Within r²SCAN+SOC, BaCaGa intermetallic (P-1) is found to have a density of states within about 0.4 eV of the Fermi energy of 0.711 states/eV per atom. CeCu2NpO2S2 (P4mm) was studied in r2SCAN, where its Ce–O nearest-neighbor distance equals 2.33 angstrom, its Np–O nearest-neighbor distance equals 2.33 angstrom and its Cu–S nearest-neighbor distance equals 2.40 angstrom. Cl2CsO3SeY (P2_1/c) was studied in r²SCAN+rVV10, where its bulk modulus K equals 27 GPa. Within r2SCAN, the (100) surface of La2PdPtZn4 (Amm2) (ending in Zn over LaPd and, on the other side, ending in Zn over LaPt) is found to have an average surface energy of 1.12 J m-2 and a tensile surface stress averaged over both faces and all in-plane directions of 0.9 N/m. Within r²SCAN+rVV10, amorphous Ta56W25Ge19 oxide (remark: a learned potential made the glass) is found to have a density (d) of 6.371 g cm⁻³, a Young's modulus (Y) of 67.540 GPa, a mean cationic coordination number ⟨CN⟩ of 5.282, an average bond distance of 1.896 angstrom and an energy of formation ΔE_f of -2.584 eV atom⁻¹. Within PBEsol, Lu2NBi (P4/nmm) is found to have a lowest Γ-point phonon frequency excluding acoustic modes (imaginary reported as negative) of 46.76 cm-1. Within r2SCAN, sillimanite (Al2SiO5) (Pnma) is found to have a zz component of the Si electric-field-gradient tensor in its principal axis system of -1.72 ×10²¹ V/m² and a η_Q(Si) of 0.16. A Si_N center in calcium nitride Ca3N2 (R-3c) was studied in r²SCAN with HSE06 band edges, where its emission FWHM at 300 K for hole capture in charge state -1 equals 0.37 eV. SrMoO3(HAsO4)·H2O (C2/c) was studied in r2SCAN, where its calculated E_gap equals 3.70 eV. Within r²SCAN+rVV10, C8H14O2N2 (P-1) is found to have an effective mass of electrons of 5.60 m₀. the barium lanthanum gallium oxide Ba5La3Ga4O16 (P1) was studied in r²SCAN+rVV10, where its equilibrium crystal shape (ECS) elongation equals 1.02, its flatness of the equilibrium crystal shape equals 1.109, its area fraction of the dominant facet family in the Wulff shape equals 14 %, its mean surface energy of the equilibrium morphology equals 1.06 J m-2, its ΔE_f (5 nm particle) equals -2.766 eV atom⁻¹ and its sphericity of the Wulff shape equals 0.95. Pt2Te (Cmcm) was studied in r²SCAN+rVV10, where its interlayer spacing in the crystal equals 8.02 angstrom and its minimum interatomic separation between neighbouring layers equals 3.70 angstrom. the niobium selenide NbSe (P6_3/mmc) was studied in HSE06, where its average volume per atom equals 17.4 Å3/atom. the barium tantalum fluoride BaTaF7 (P2_1/c) was studied in r2SCAN, where its m_h* (∥ a) equals 1.1 m₀. Within r2SCAN, Pd4CuSn intermetallic (C2/m) is found to have a Pd-4d N(E_F) per eV per Pd atom of 0.31, a Cu-3d N(E_F) per eV per Cu atom of 0.16, a Sn-5s N(E_F) per eV per Sn atom of 0.11 and a Sn-5p N(E_F) per eV per Sn atom of 0.37. the aluminum vanadium oxide AlVO4 (C2/m) was studied in r²SCANh, of the electrons alone, at long wavelengths, where its index of refraction (n) equals 2.098 and its optical anisotropy Δn equals 0.258. double perovskite La2O6RhZn(11-3) surface (O termination above 3 O) was studied in r2SCAN, where its isotropic surface stress f (tensile positive) equals 1.5 N/m. Br2Cs3I3Tl2 (I4/mmm) was studied in r²SCAN+rVV10, where its distance to the convex hull equals 140 meV/atom, its cohesive energy (E_coh) equals 2.77 eV atom⁻¹, its theoretical density equals 4.15 g cm⁻³ and its E_form (SOC) equals -1.296 eV atom⁻¹. Measurements on CCaO3 (Pnma) find a highest zone-centre phonon of 1575 cm⁻¹ (298 K, Raman spectroscopy). CCaO3-IIIb was studied in r2SCAN (remark: without LO-TO splitting), where its ω_max(Γ) equals 1537 cm-1. Within mBJ, Sc2InGaO6 (R3) (remark: doubtful) is found to have a hole effective mass (harmonic mean over directions) of 2.646 m₀. VCo6Ga5 intermetallic (Cmmm) was studied in r2SCAN, where its max. atomic-sphere spin moment m_s equals 1.04 Bohr magnetons. KTl2MnCl6 (P-1) was studied in r²SCAN+U+rVV10, where its electron effective mass along an axis tilted 23 degrees from [101] equals 3.9 m₀, its electron effective mass along an axis tilted 15 degrees from [10−1] equals 10 m₀ and its conduction-band effective mass 4° off the ac-plane normal equals 47 m₀. Within r2SCAN, Se4SiZn2 (I-42m) (at a temperature of 600 K) is found to have a lattice thermal conductivity κ_L of 3.5 W/(m·K), a lattice thermal conductivity without isotope scattering of 3.5 W/(m·K), a lattice thermal conductivity of a polycrystal with 100 nm grains of 2.2 W/(m·K), a phononic thermal diffusivity of 2.1 mm²/s, a constant-volume heat capacity of 1.69 MJ/(m³ K) and a heat-capacity-weighted mean anharmonic linewidth relative to frequency (%) of 2.5. Within r²SCAN with spin–orbit coupling, CoPd4Au intermetallic (Pmmm) is found to have an orbital moment μ_L of Co for b-axis magnetisation of 0.098 Bohr magnetons, an orbital moment μ_L of Au for b-axis magnetisation of 0.017 Bohr magnetons and a m_L(Co) with spins along the c direction of 0.082 Bohr magnetons. AgCrF2Te (P4/mmm) (at a temperature of 300 K) was studied in r2SCAN, where its median group speed of heat-carrying modes in the direction of best heat conduction equals 2.9 km/s and its median lifetime of phonons carrying heat along the best-conducting direction equals 2.3 ps. TiRuTeO7 (C2221) was studied in r²SCAN+rVV10, where its enthalpy of formation equals -1.77 eV atom⁻¹. Within r²SCAN+rVV10 with HSE06 band edges, an As_Se center in InSe3Si (C2/m) (4i site, fractional coordinates 0.31, 0, 0.39, growth regime where this defect forms most readily) is found to have a charge-state -1 formation energy (E_F at the VB maximum) of 1.06 eV. Within r2SCAN, As2GaSe3Y6 (C2/m) is found to have an interband contribution to ε_2 at 3 eV of 7.6 and an interband contribution to ε_2 at 5 eV of 7.1. Within r²SCAN shifted to the HSE06 gap, the silver zinc scandium fluoride Ag2ZnScF7 (Imm2) is found to have a n_∞ of 1.58, a clamped-ion dielectric permittivity ε(∞) of 2.48, a 589 nm refractive index of 1.59, a zero-frequency electronic birefringence Δn(0) of 0.010, a birefringence at 589 nm of 0.010 and an Abbe number V_d of 60. Ta5As4 (I4/m) was studied in r²SCAN+rVV10, from the optical spectrum, where its conduction-electron plasma energy equals 2.71 eV. Within PBEsol, FeNi5 (P4/mmm) is found to have a lowest Γ-point phonon frequency excluding acoustic modes (imaginary reported as negative) of 115.5 cm-1. Within r²SCAN with spin–orbit coupling, holes in strontium silver aluminum fluoride SrAgAlF6 (P-31c) (remark: The holes are so heavy that they may hop rather than move in bands, which the calculation assumes) is found to have a thermopower S with 1e+18 carriers/cm³ at 300 K of 838 μV K⁻¹, a thermopower S with 1e+19 carriers/cm³ at 300 K of 640 μV K⁻¹, a thermopower S with 1e+20 carriers/cm³ at 300 K of 442 μV K⁻¹ and a thermopower S with 1e+21 carriers/cm³ at 300 K of 242 μV K⁻¹.